DFT-r2SCAN run on SrHgO2 in R-3m, rhombohedral finished: volume = 20.2 Å³/atom; vs lab value: SrHgO2 (P3221): volume 20.14 Å³/atom (diffraction)
r2SCAN+U+rVV10 run on Cs2TlTiBr6 in P-1 finished: volume = 36.4 Å³/atom
DFT-r2SCAN run on LaYCo in Immm, orthorhombic finished: volume = 26.1 Å³/atom
DFT-r2SCAN run on J-phase Y4Si2O7N2 finished: volume = 13.4 Å³/atom
DFT-r2SCAN run on Ba2SrZr2O7 in I4/mmm finished: volume = 15.8 Å³/atom
DFT-r2SCAN run on Pt12Zn3Al in P4/mmm, tetragonal finished: volume = 14.8 Å³/atom
SCAN run on CdScPS in R3m, rhombohedral finished: volume = 25.4 Å³/atom
DFT-r2SCAN run on YPt7Sn2P2 in I4/mmm, tetragonal finished: volume = 19.1 Å³/atom
HSE12s+SOC run on Hg2Zn5Se7 in I-4m2, tetragonal finished: volume = 24.7 Å³/atom
r2SCAN+U+rVV10 run on MnF3 in P2_12_12_1, orthorhombic finished: volume = 11.9 Å³/atom; vs lab value: MnF3 (C2/c): volume 12.55 Å³/atom (diffraction)
DFT-r2SCAN run on Cu2Sb-type MnAlGe in P4/nmm, tetragonal finished: volume = 14.8 Å³/atom; vs lab value: volume 15.15 Å³/atom (diffraction)
PET-OMAD-S (machine-learned potential) run on Pt, under biaxial strain of +1% in the (110) plane finished: volume = 15.1 Å³/atom; vs lab value: unstrained Pt (Fm-3m): volume 15.08 Å³/atom (diffraction)
TM run on V3Fe in Pm-3n, cubic, under biaxial strain of -2.25% in the (001) plane finished: volume = 12.0 Å³/atom
DFT-r2SCAN run on Na3ZnF6 in P2_1/c, monoclinic finished: volume = 12.2 Å³/atom
DFT-r2SCAN run on CuAlSeS in I212121 finished: volume = 19.9 Å³/atom
r2SCAN+rVV10 run on bismuthinite (Bi2S3) in Pnma finished: volume = 25.1 Å³/atom; vs lab value: volume 24.91 Å³/atom (diffraction)